DFT results

Q: What does DFT (r2SCAN) give for BaIr2B2 [#70]?
A: The cell volume per atom is 16.1 Å³/atom.

Q: What does r²SCAN+rVV10 give for the Im-3m radium(110)/Pm-3m barium stannate (110) interface?
A: The shortest interatomic distance across the interface is 2.42 Å and the dipole-induced potential shift at the interface is -1.78 eV.

Q: What does DFT (r2SCAN) give for ScRu3Au [#8]?
A: The calculated band gap Eg is 0.00 eV.

Task: estimate the r²SCAN+rVV10 result for the lead(001)/hafnium oxide (001) (baddeleyite structure) interface (remark: this method failed a lab check: a work of adhesion's change between two substrates).
Answer: reversible work per unit area to separate the interface into two free surfaces 0.460 J/m2, work of adhesion Wad (at most 2γ_metal) 0.455 J/m2 and θc 91.4 °

Q: What does DFT (r2SCAN) give for LaNiCu [#12]?
A: The 3d-projected electron count per Cu site in the occupied bands is 9.7 and the barycentre of the filled part of the Cu 3d band referenced to the Fermi energy is -3.08 eV.

Q: What does DFT (r2SCAN) give for U2Ir2Sn [#127]?
A: The ρλ figure of merit along the worst transport axis is 27.3 ×10⁻¹⁶ Ω m².

Task: estimate the hybrid DFT (HSE06) result for the (110) CuAlTeSe surface [#9] (Te termination above Al, from the bulk band edges).
Answer: conduction band minimum below the vacuum level 3.57 eV

Task: estimate the DFT (r2SCAN) result for La2CuZn5 [#63].
Answer: C_abs/V of a small sphere in water (400–700 nm) 20 μm²/μm³ and C_abs/V of a small sphere in water (700–1350 nm) 4.5 μm²/μm³

Q: What does DFT-PBEsol give for SrAl2Te4 [#125] (-3% biaxial strain in the (110) plane)?
A: The lowest q = 0 optical phonon frequency ν_opt (minus sign if imaginary) is 37.10 cm-1.

Task: estimate the r²SCAN+SOC result for HgGa4P4Se [R3m] (remark: The undoped crystal's own electrons and holes change the coefficient by 10 μV/K or more up to 10¹⁸ per cm³ at 900 K, and the second set's often at heavier doping and lower temperature too. Those values hang on the gap, and on giving electrons and holes the same relaxation time. r2SCAN usually makes a gap too narrow. HSE06 gives these bands a gap of 1.53 eV).
Answer: undoped Seebeck coefficient at 600 K -757 μV K⁻¹ and undoped Seebeck coefficient at 900 K -558 μV K⁻¹

Q: What does DFT (r2SCAN) give for KPO3NH3 [P21/c] (at 300 K)?
A: The cubic anharmonic force as a percentage of the harmonic force at classical thermal displacements is 16.

Q: What does r²SCAN+rVV10 shifted to the HSE06 gap give for C14H15N5S [#2]?
A: The calculated absorption onset relative to the band gap is 0.10 eV, the threshold energy for direct absorption of 10 per micrometer is 2.53 eV, the direct optical absorption coefficient α at λ = 589 nm is 0.00 per μm and the maximum theoretical PV efficiency for a 0.5-micrometer-thick absorber (direct absorption only) is 14.9 %.

Task: estimate the DFT (r2SCAN) result for CoPdSn4 [P4/mmm].
Answer: lowest q = 0 optical phonon frequency ν_opt (minus sign if imaginary) 76.73 cm-1

Q: What does DFT (r2SCAN) give for B2 VRu [Pm-3m] (at 300 K)?
A: The cubic anharmonic force as a percentage of the harmonic force at classical thermal displacements is 14, the percent of heat-carrying phonon scattering due to four-phonon processes is 11 and the coherence contribution to lattice thermal conductivity in percent is 1.

Task: estimate the r²SCAN+U result for Bi2ZnFeO6 [#146].
Answer: rms vibrational amplitude of oxygen in the c direction at 298 K 0.097 Å and √⟨u_⊥c²⟩ of O at 298 K 0.091 Å

Task: estimate the B1WC result for ordered Zn0.5Hg0.5Te [#156].
Answer: cell volume per atom 30.8 Å³/atom

Task: estimate the r²SCAN+U result for Cs3Fe2F9 [#194] (at 300 K).
Answer: intragrain lattice thermal conductivity along a for a grain size of 100 nm 0.73 W/mK, intragrain lattice thermal conductivity along b for a grain size of 100 nm 0.73 W/mK and intragrain lattice thermal conductivity along c for a grain size of 100 nm 0.88 W/mK

Task: estimate the r²SCAN+U result for BaCaNiF6 [#163].
Answer: effective mass of electrons in the (001) plane 34 m_e and effective mass of electrons along the crystallographic c axis 31 m_e

Task: estimate the hybrid DFT (HSE06) result for MgSc2Zr4O12 [P-1].
Answer: calculated direct band gap 5.60 eV

Q: What does DFT (r2SCAN) give for CrCoB3 [Cmcm]?
A: The B0 is 259 GPa.

Task: estimate the r²SCAN+rVV10 result for KC4O3SF9 [#2].
Answer: shortest C–F bond length 1.33 Å, shortest O–S bond length 1.44 Å and shortest K–O bond length 2.65 Å

Task: estimate the r²SCAN with HSE06 band edges result for Cr3Mg on amorphous HfO2 (remark: a learned potential made the glass; doubtful).
Answer: hole barrier height 4.602 eV

Task: estimate the DFT (r2SCAN) result for PrPtGa [#62].
Answer: 4p-projected electron count per Ga site in the occupied bands 2.1 and barycentre of the filled part of the Ga 4p band referenced to the Fermi energy -2.70 eV

In experiments on GdRu2 (P63/mmc), the formation enthalpy is -65.1 kJ/mol (powder, direct synthesis calorimetry).
Task: estimate the DFT (r2SCAN) result for C15 Laves phase GdRu2 [#227].
Answer: heat of formation -0.25 eV per atom